Calculated properties

ScCu4Si [F-43m] | DFT (r2SCAN) | calculated band gap E_g 0.0 eV
rhombohedral YLiS2 [No. 166] | GW (G₀W₀@PBE) | calculated band gap E_g 3.1 eV
zinc-blende AlAs [No. 216], uniaxial [001] strain of -1% | PBE0 | calculated band gap E_g 2.7 eV [lab value: unstrained AlAs (zinc blende, F-43m): band gap 2.2 eV (300 K)]
orthorhombic AgNi [No. 65] | r2SCAN+rVV10 | calculated band gap E_g 0.0 eV
monoclinic LiMnO6P [No. 12] | r2SCAN+U | calculated band gap E_g 0.0 eV
wurtzite ZnS | DFT (r2SCAN) | calculated band gap E_g 2.8 eV [lab value: band gap 3.91 eV (2H, 2 K, gap at Gamma)]
trigonal CdLaLiAs2 [No. 156] | DFT (r2SCAN) | calculated band gap E_g 0.6 eV
trigonal Mg2BaSb2 [No. 164] | GW (G₀W₀@PBE) | calculated band gap E_g 1.4 eV
rhombohedral LiNO3 [No. 160] | PBE+D3 | calculated band gap E_g 2.2 eV
orthorhombic BaN2 [No. 62] | r2SCAN+D3 | calculated band gap E_g 0.0 eV
rhombohedral Ca2PI [No. 166] | PBEsol+D3(BJ) | calculated band gap E_g 1.5 eV
rhombohedral BiNaTe2 [No. 166] | hybrid DFT (HSE06) | calculated band gap E_g 1.6 eV
LaOsIrB2 [C2/c] | DFT (r2SCAN) | calculated band gap E_g 0.0 eV
ZrSb2 [Pnma] | r2SCAN+rVV10 | calculated band gap E_g 0.0 eV
tetragonal PbCaS2 [No. 123] | DFT (r2SCAN) | calculated band gap E_g 1.0 eV
tetragonal VCuLi2S4 [No. 82] | DD-RSH-CAM with spin-orbit coupling | calculated band gap E_g 2.2 eV
vacancy-ordered double perovskite Cs2TeI6, P = 1.5 GPa | HSEsol | calculated band gap E_g 1.7 eV [lab value: Cs2TeI6 (Fm-3m) at ambient pressure: optical gap 1.59 eV (approximate, UV-visible diffuse reflectance)]
hexagonal NbInC2 [No. 186], (11-20) biaxial strain, ε = +2.4% | HSE06@PBE (remark: doubtful: the step to a band edge, which was taken from another method's bands, may not hold here) | calculated band gap E_g 1.1 eV
rock-salt LiCl | DFT-PBEsol | calculated band gap E_g 6.3 eV [lab value: band gap 9.4 eV]
monoclinic LaSiP3 [No. 14] | hybrid DFT (HSE06) | calculated band gap E_g 1.3 eV
tetragonal MoTaNb [No. 107], with the lattice vectors of NbWMo | DFT (r2SCAN) | calculated band gap E_g 0.0 eV
triclinic CsBrCl4 [No. 2] | r2SCAN+rVV10 | calculated band gap E_g 2.7 eV
CaCN2 [P63/mmc] | DFT (r2SCAN) | calculated band gap E_g 4.0 eV
tetragonal ordered Sr0.5Ca0.5 [No. 123] | r2SCAN+rVV10 | calculated band gap E_g 0.0 eV